Formula  Space group  expt.  Method  Compression modulus [GPa]
Sr2PtSi2  C2/m  -  DFT-r2SCAN  57
rhombohedral InCuTe2  R3m, No. 160  InCuTe2 (I-42d): bulk modulus = 45.4 GPa  r2SCAN+rVV10  50
monoclinic Ni7Ta2  C2/m, No. 12  -  DFT-r2SCAN  250
tetragonal AgCs5O2Se  P4/mmm, No. 123  -  r2SCAN+rVV10  23
C7H13Cl3HgN2  Cc  -  r2SCAN+rVV10  11
Mg2InTaO6  R3  -  DFT-r2SCAN  169
hexagonal TiScB4  P6/mmm, No. 191  -  DFT-r2SCAN  225
monoclinic TiSc5As6  C2/m, No. 12  -  DFT-r2SCAN  97